Calculated properties

Task: estimate the DFT (r2SCAN) result for YMn2S4 [P-1].
Answer: first-neighbor distance r(Mn–S) 2.39 Å and first-neighbor distance r(Y–S) 2.68 Å

Task: estimate the vdW-DF-cx result for InAlN₂ [R-3m] (+3.6% biaxial strain in the (0001) plane, other dimensions held).
Answer: theoretical electronic band gap 1.25 eV
In the lab, Al0.5In0.5N (alloy, wurtzite, P63mc) shows an optical gap of 2.56 eV (film, sputtered on sapphire, degenerate n-type 10^20-10^21 cm-3, Burstein-Moss shifted).

Task: estimate the r2SCAN+rVV10 result for SrLaTe₂ [P-3m1].
Answer: ħω_p (intraband, unscreened) 2.62 eV, minimum unscreened plasma energy over polarizations 0.45 eV, energy of the lowest plasmon mode 1.36 eV, width Δ(ħω) of the transparency band above the plasmon 0.00 eV, solar absorptance of an opaque sample 67 % and T_lum (film thickness 10 nm) 81 %

Q: What does DFT (r2SCAN) give for G-phase Hf₆Co₇Al₁₆?
A: The plasma frequency ω_p is 2.22 eV, the root mean square (RMS) electron velocity on the Fermi surface is 2.17 ×10⁵ m/s, the ρ_0 × λ is 25.9 ×10⁻¹⁶ Ω m² and the transport spin polarisation is 13 %.

Task: estimate the r2SCAN shifted to the HSE06 gap result for La₂ScTaO₇ [Imma].
Answer: absorption threshold for vertical transitions at α = 1 μm⁻¹ 5.25 eV, theoretical E_onset − E_g 0.18 eV, absorption threshold for vertical transitions at α = 10 μm⁻¹ 5.88 eV, direct absorption coefficient at 589 nm 0.00 per μm and η_max of an ideal 0.5 μm thick solar cell (direct transitions only) 0.0 %

Task: estimate the PET-MAD-S 1.6 (machine-learned potential) result for Zr₃GeO₈ [I-42m] (+1% biaxial strain in the (110) plane).
Answer: cell volume per atom 11.1 Å³/atom
Experimentally, unstrained Zr3GeO8 (I-42m) has a volume of 10.91 Å³/atom (diffraction).

Q: What does DFT (r2SCAN) give for Nb₅N₆ [P6₃/mcm]?
A: The frequency-pressure slope of the highest phonon mode is 3.7 cm-1/GPa, the mode Grüneisen parameter of the highest-frequency phonon is 1.60, the lowest mode Grüneisen constant from 50 cm-1 upwards is 0.92 and the bulk modulus of elasticity is 287 GPa.

Q: What does r2SCAN+rVV10 give for Ba4ZrAs4 [P42/nmc] (at 300 K)?
A: The 50% quantile of the κ_L-weighted phonon frequency distribution is 27 cm-1 and the 90% quantile of the κ_L-weighted phonon frequency distribution is 77 cm-1.